crystal, symmetry, theory, cell volume per atom [Å3/atom], observed
Ti4O7, No. 2, PBE+D3, 10.5, volume 10.57 Å³/atom (diffraction)